- FeSn2(CN)6 (P-3, Z = 1, Rietveld refinement of X-ray and neutron powder diffraction): conventional cell volume (measured) 240 Å³
- NaMn7O12 (CaCu3Mn4O12 type, Im-3, 40 atoms per cell): conventional cell volume (measured) 390 Å³
- NbB (Cmcm, 8 atoms per cell): conventional cell volume (measured) 91 Å³
- Cu2O (Pn-3m, Z = 2): conventional cell volume (measured) 78 Å³
- Er6Zn23 (Fm-3m, Z = 4, diffraction): conventional cell volume (measured) 2020 Å³
- UAl3 (Pm-3m, 4 atoms per cell): conventional cell volume (measured) 77 Å³
- Ba2YRuO6 (Fm-3m, 40 atoms per cell, 2.8 K, neutron powder diffraction): conventional cell volume (measured) 577 Å³
- Gd2Co17 (Th2Zn17 type, R-3m, hexagonal axes, 57 atoms per cell): conventional cell volume (measured) 739 Å³
- YbI2 (P-3m1, Z = 1, powder X-ray diffraction): conventional cell volume (measured) 122 Å³
- Cd (HCP, P63/mmc, 2 atoms per cell): conventional cell volume (measured) 43 Å³
- C7H7N3O6 (P-1, Z = 2, 293 K, diffraction): conventional cell volume (measured) 460 Å³
- LiTiS2 (filled CdI2 type, P-3m1, Z = 1): conventional cell volume (measured) 63 Å³
- K2UW2O10 (Pnma, 60 atoms per cell, diffraction): conventional cell volume (measured) 912 Å³
- SmNi4In (MgCu4Sn type, F-43m, Z = 4): conventional cell volume (measured) 355 Å³
- Ca6Cd11Pt (Pnma, Z = 4, 293 K, diffraction): conventional cell volume (measured) 1750 Å³
- CoAg3(CN)6 (P-31m, 16 atoms per cell, 16 K, x-ray powder diffraction): conventional cell volume (measured) 292 Å³
- K2PdBr6 (K2PtCl6 type, cubic, Fm-3m, Z = 4): conventional cell volume (measured) 1080 Å³
- Cu5Sn2S7 (C2, Z = 2, 293 K, diffraction): conventional cell volume (measured) 549 Å³
- BiOI (PbFCl type, P4/nmm, 6 atoms per cell): conventional cell volume (measured) 146 Å³
- ZnCr2S4 (spinel, Fd-3m, Z = 8): conventional cell volume (measured) 996 Å³
- CaTiO3 (E2_1 (perovskite type), Pm-3m, 5 atoms per cell, listed as cubic, diffraction): conventional cell volume (measured) 55 Å³
- Cu2CoSiS4 (I-42m, Z = 2, 295 K, powder XRD): conventional cell volume (measured) 287 Å³
- VB2 (C32 (AlB2 type), P6/mmm, 3 atoms per cell): conventional cell volume (measured) 24 Å³
- Sr2ScFeO5 (Ima2, 36 atoms per cell, 295 K, powder XRD): conventional cell volume (measured) 515 Å³
- C9H20N4 (Cmc21, 132 atoms per cell, 200 K, diffraction): conventional cell volume (measured) 1080 Å³
- ZrGeTe (P4/nmm, Z = 2, diffraction): conventional cell volume (measured) 128 Å³
- V2P4S13 (P-1, 38 atoms per cell, diffraction): conventional cell volume (measured) 879 Å³
- Mg(OH)2 (brucite, P-3m1, 5 atoms per cell): conventional cell volume (measured) 41 Å³
- TaAgSe2O7 (Cmcm, 44 atoms per cell, 293 K, diffraction): conventional cell volume (measured) 614 Å³
- ErGa2 (P6/mmm, 3 atoms per cell, diffraction): conventional cell volume (measured) 61 Å³
- Pu2O2S (A-type rare earth oxide, P-3m1, Z = 1): conventional cell volume (measured) 90 Å³
- TmS (Fm-3m, 8 atoms per cell): conventional cell volume (measured) 159 Å³